cubic GaP, (110)-oriented surface, thickness t = 5.8 Å / rSCAN / surface ionization energy: 5.75 eV [measured: surface ionisation energy = 6.01 eV ((110) face)]
NbOCl₂ in C2 / DFT (PBE) / density: 3.06 g/cm³ / energy above competing phases: -43 meV/atom / cohesive energy: 5.10 eV/atom
FeMgGe₂O₆ in C2/c / r²SCAN+U / volume: 11.2 Å³ per atom
potassium copper sulfide (KCu₂S₂) in Pnma / r²SCAN+rVV10 / density: 4.27 g/cm³ / energy above competing phases: 33 meV/atom / cohesive energy: 3.74 eV/atom / states at Fermi level: 0.59 per eV per atom
copper gold tantalum selenide (Cu₂AuTaSe₄) in P4̄2m / DFT (r2SCAN) / net magnetic moment: 0.00 μB per atom
Sc-Zn compound ScZn in Fd3̄m / DFT (r2SCAN) / density of states within about 0.2 eV of the Fermi level: 1.447 states/eV per atom / mean Fermi velocity: 2.076 10⁵ m/s / Drude plasma energy (mean over directions): 3.568 eV / resistivity times mean free path, ρλ (mean over directions): 11.78 10⁻¹⁶ Ω m²
ThNCl in R3̄m, (0001)-oriented surface / r²SCAN+rVV10 / surface ionization energy: 6.11 eV
copper aluminum tin phosphide (CuAlSn₂P₄) in I4̄2m / hybrid DFT (HSE06) / calculated least direct gap: 1.28 eV / density: 4.25 g/cm³
Sr-Bi compound SrBi in P6₃/mmc / DFT (r2SCAN) / least plasma energy over polarisations: 1.20 eV / share of sunlight that a flat surface absorbs: 57 % / plasmonic quality −ε1/ε2 at 555 nm: 0.00 / reflectance at 555 nm: 38 % / contrast of the reflectance between polarisations at 555 nm: 29 points
lutetium platinum phosphide (LuPtP) in P6̄m2 / DFT (r2SCAN) / net magnetic moment: 0.00 μB per atom
potassium sodium zinc oxide (KNaZnO₂) in C2/m / DFT (r2SCAN) / net magnetic moment: 0.00 μB per atom
Be3O(CN2)2 in P3m1, compare: mixture / BEEF-vdW against the same mixture / energy in BEEF-vdW above the mixture of its competing phases: 86 meV per atom